Benchmark for Cu2ZnSnS4 (I-4)

Heat capacity at 300 K: calculated: r2SCAN meta-GGA 184 J/(K mol Cu2ZnSnS4) | measured: 190 J/(mol K) (heat capacity, polycrystal, 295 K, relaxation calorimetry)
Bulk modulus: calculated: r2SCAN+rVV10 81 GPa; r2SCAN meta-GGA 77 GPa; HSE06+D3 81 GPa | measured: 74 GPa (ordered kesterite, 300 K, high-pressure powder XRD)
Density: calculated: HSE06+D3 4.71 g/cm³; DFT (PBEsol) 4.678 g/cm³; HSEsol 4.68 g/cm³; r2SCAN+rVV10 4.66 g/cm³; DFT (PBE) 4.46 g/cm³; r2SCAN meta-GGA 4.6 g/cm³; HSE06 hybrid DFT 4.51 g/cm³ | measured: 4.6 g/cm³ (kesterite, X-ray density from cell and atomic weights, approximate); 4.49 g/cm³ (tetragonal); 4.564 g/cm³ (kesterite, 300 K, X-ray)